Computed values

| Formula | Space group | Functional | Bulk modulus B0 [GPa] | measured |
|---|---|---|---|---|
| Mn2FeGa3 | Cmce | DFT-r2SCAN | 113 | - |
| monoclinic SnIn2Mg8 | C2/m, #12 | DFT-r2SCAN | 45 | - |
| orthorhombic Cu2S | Pnma, #62 | DFT-r2SCAN | 67 | - |
| ScMgIr2Ga2 | P-3m1 | DFT-r2SCAN | 120 | - |
| NaLi2As | R3m | DFT-PBEsol | 22 | - |
| tetragonal MnAgOTe | P4/nmm, #129 | DFT-r2SCAN | 68 | - |
| Ca4Ta3NbN8 | P2/m | DFT-r2SCAN | 207 | - |
| monoclinic Li2TeO3 | C2/c, #15 | r²SCAN+rVV10 | 27 | - |
| orthorhombic Nb3BiSbTe5 | Fmm2, #42 | r²SCAN+rVV10 | 100 | - |
| monoclinic NbVAs2P2 | Cm, #8 | DFT-r2SCAN | 143 | - |
| tetragonal GaZn2Ti | P4/mmm, #123 | DFT-HSE06 | 111 | - |
| layered LiCoO2 | R-3m | PET-OMAD, Reuss's bound at 300 K, on a structure that the potential relaxed and DFT didn't | 136 | bulk modulus = 141 GPa (layered rhombohedral (O3), powder, 300 K, high-pressure synchrotron XRD) |